Simulation summary

We ran DFT (r2SCAN) on the PrWN₃(022̄1) surface (space group R3c, no. 161) and found that its E_surf is 1.52 J/m2.
When Hf₃TaRh₂ (space group P4/mmm, no. 123) is calculated with DFT-PBEsol, the average volume per atom is 17.7 Å^3/atom.
When a neutral K vacancy in KNOF2 (space group Pnma) (K-rich) is calculated with DFT (r2SCAN), the formation energy of the unrelaxed defect is 7.19 eV and the net magnetic moment change Δμ is 1 Bohr magnetons.
When CuAu-ordered InAlAs2 (space group P-4m2) (at 600 K) is calculated with r2SCAN+rVV10, the κ_lat is 10 W m⁻¹ K⁻¹, the lattice thermal conductivity κ_l in the absence of isotopic disorder is 10 W m⁻¹ K⁻¹, the lattice thermal conductivity at a grain size of 100 nm is 5.6 W m⁻¹ K⁻¹, the lattice thermal diffusivity (D_lat) is 6.5 mm²/s, the isochoric volumetric heat capacity is 1.61 MJ/(m³ K) and the mode-heat-capacity-weighted average anharmonic linewidth as a percentage of frequency is 1.2.
When La2YIr (space group Pnma) (wavelength: 633, thickness: 10) is calculated with DFT-PBEsol, the mean absorption cross section per unit volume of a small sphere in water at wavelengths from 400 to 700 nm is 17.6 μm² per μm³, the mean absorption cross section per unit volume of a small sphere in water at wavelengths from 700 to 1350 nm is 4.6 μm² per μm³ and the ⟨ε_2^inter⟩ (λ = 800–2500 nm) is 54.2.
When Ba₄BiAsO (space group I4mm, no. 107) is calculated with HSE06 + SOC, the intrinsic thermopower at 600 K with a scattering rate proportional to the density of states is -127 μV K⁻¹ and the intrinsic thermopower at 900 K with a scattering rate proportional to the density of states is -106 μV K⁻¹.
We ran B3LYP on Pb7O4(BO3)Br3 (space group C2/c) (remark: it relaxed far from the starting structure) and found that its theoretical minimum direct energy gap is 3.62 eV.
When Ag₄Cu₂Sn₂SOTe₆ (space group Cm, no. 8) is calculated with hybrid DFT (HSE06), the theoretical bandgap energy is 0.00 eV.
We ran r2SCAN+rVV10 on molybdenum (100)/single-layer tin selenide (remark: the sheet didn't stay whole) and found that its unrelaxed W_sep is 4.20 J/m2, its equilibrium interlayer distance d_eq is 1.87 angstrom, its contact work function is 3.91 eV and its change in vacuum level upon adsorption of the 2D material is 0.357 eV.
We ran DFT (r2SCAN) on SmCrS₃ (space group Pnma, no. 62) (600 K) and found that its median v_g (heat carriers, lowest-κ direction) is 1.9 km/s and its median relaxation time of heat-carrying phonons along the lowest-κ direction is 6.3 ps.
When Cmcm ScSi(111) on P42/nmc HfO2(100) is calculated with r2SCAN+rVV10 (remark: this method failed a lab check: work of separation), the separation work is 1.39 J/m2.
When GaAlO₃ (space group Pna2₁, no. 33) is calculated with DFT (r2SCAN), the u_rms(Ga) along a at 298 K is 0.061 angstrom, the root mean square displacement (RMSD) of Ga along the crystallographic b axis at 298 K is 0.065 angstrom, the root-mean-square displacement of gallium along the c axis at 298 K is 0.063 angstrom, the u_rms(Al) along a at 298 K is 0.059 angstrom, the root mean square displacement (RMSD) of Al along the crystallographic b axis at 298 K is 0.060 angstrom and the root-mean-square displacement of aluminum along the c axis at 298 K is 0.062 angstrom.
When half-Heusler lithium zinc nitride (under uniaxial strain of -1% in the [111] direction) is calculated with SCAN, the theoretical E_g (direct) is 1.025 eV. Experiment gives unstrained LiZnN (F-43m) a band gap of 1.98 eV (photoacoustic spectroscopy).
We ran r2SCAN+rVV10 on Ag₂AuTe₂ (space group C2/m, no. 12) and found that its average volume per atom is 24.1 Å^3/atom.
We ran DFT (r2SCAN) on KCdB3O6 (space group C2/c) and found that its electron band mass is 0.60 mₑ.
We ran DFT (r2SCAN) on BeThN₂ (space group Pnma, no. 62) and found that its shear modulus is 69 GPa and its Young modulus is 175 GPa.
We ran DFT-PBEsol on K₂CdTiO₄ (space group I4̄, no. 82) (remark: doubtful) and found that its harmonic average of the effective mass of holes over crystal directions is 5.838 mₑ.
We ran DFT (r2SCAN) on V4Ga3 (space group I4/mmm) and found that its DOS(E_F) is 0.76 per eV per atom.
We ran DFT (r2SCAN) on FeCoRuAl (space group F4̄3m, no. 216) and found that its CIE L* is 82, its CIELAB a* (+ red, − green) is -4, its CIELAB b* is 2 and its chroma C* is 5.
When a Zr–C defect pair (Zr_Al–C_N) in aluminum nitride is calculated with PBE0 (remark: C_N–Zr_Al(+4) may not be converged), the (4+/3+) charge transition level above the VBM is 0.39 eV.
We ran MACE-MPA-0 (machine-learned potential) on Ti3Zn2In (space group P4/mmm) and found that its B_0 is 106 GPa.
When In3Al (space group R-3m) is calculated with DFT (r2SCAN), the V_zz at the Al nucleus is -0.46 ×10²¹ V/m², the asymmetry parameter of the electric field gradient at Al is 0.00, the size of the Al NMR quadrupolar coupling C_Q is 1.63 MHz and the highest-frequency Al NQR line is 0.489 MHz.
We ran DFT (r2SCAN) on Ca₂CoCu₃Ge₄ (space group P4̄m2, no. 115) and found that its DOS(E_F) is 0.37 per eV per atom.
We ran r2SCAN+rVV10 with HSE06 band edges on the S vacancy in ordered BaSe₀.₅S₀.₅ (space group R3̄m, no. 166) (remark: further charges may be stable) and found that its zero-phonon line for hole capture in charge state +1 is 1.53 eV, its lattice reorganization energy λ (h⁺ capture, initial q = +1) is 0.57 eV, its ⟨ħω⟩ (h⁺ capture, initial q = +1) is 16 meV, its Huang–Rhys factor (lower bound) for hole capture in the +1 charge state is 34.8, its classical barrier ΔE_b for non-radiative hole capture in the +1 charge state is 0.41 eV and its photoluminescence peak energy for radiative recombination of a valence-band hole with the defect in charge state +1 is 0.96 eV.